Calculated properties

Crystal, Symmetry, Case, Method, Remark, Result, measured
Co3OsAl4, Im-3m, -, PBEsol, -, polycrystalline longitudinal sound velocity 6.829 km s⁻¹; aggregate shear-wave velocity VS 4.010 km s⁻¹; Debye temperature ΘD from the average sound velocity 579.0 K, -
TiSe2, -, "sheet, two layers, parallel, Se over Se", optB88-vdW, -, DOS within ~0.2 eV of EF 0.285 states/eV per atom, -
hexagonal MnP, "P63/mmc, no. 194", -, r2SCAN, -, formation energy with respect to competing phases -53 meV atom⁻¹; N(EF) 0.52 per eV per atom, -
cubic PbSnO3, "Pm-3m, no. 221", lattice fixed to that of PbTiO3, r2SCAN, -, harmonic mean of the directional hole effective masses 0.663 m_e, -
rhombohedral Ba2N, "R-3m, no. 166", -, r²SCAN+rVV10, -, DOS within ~0.2 eV of EF 0.536 states/eV per atom; mean carrier speed at the Fermi energy 3.071 10⁵ m/s, -
monoclinic U2BeB, "Cm, no. 8", -, PBE, -, mass per unit volume 14.20 g/cm³; formation energy with respect to competing phases 198 meV atom⁻¹; E_coh 5.68 eV atom⁻¹; N(EF) 1.70 per eV per atom, -
tetragonal Ca2GaGeN2, "P4mm, no. 99", -, r²SCAN+rVV10, -, bandwidth of hyperbolic dispersion 1.64 eV; chroma C* 23; L* colour parameter 75; a* value 2; b* 23; minimum plasma energy over polarizations 1.78 eV, -
tetragonal ordered Cd0.5Zn0.5Se2C2N2, "I-4, no. 82", -, "r²SCAN, of the electrons alone, at long wavelengths", -, refractive index (RI) 1.848; n_max − n_min 0.073, -
tetragonal Sb, "I4/mcm, no. 140", -, PBE, -, mass per unit volume 6.93 g/cm³; formation energy with respect to competing phases 149 meV atom⁻¹; E_coh 2.55 eV atom⁻¹; N(EF) 0.48 per eV per atom, "Sb (R-3m): cohesive energy 63.2 kcal/mol, or 2.74 eV per atom (enthalpy of atomization); Sb (rhombic): density 6.62 g/cm³"
tetragonal LaAgSb2, "P4/nmm, no. 129", under 4 GPa pressure, PBEsol, without LO-TO splitting, highest optical phonon frequency at Γ 176 cm-1, "LaAgSb2 (P4/nmm) at ambient pressure: highest zone-centre phonon 151 cm⁻¹ (single crystal, 295 K, Raman)"
cubic LiTcNiSi, "F-43m, no. 216", -, r2SCAN, -, formation energy -0.29 eV atom⁻¹, -
monoclinic Na2YBiS4, "C2, no. 5", -, r²SCAN+rVV10, -, formation energy -1.50 eV atom⁻¹, -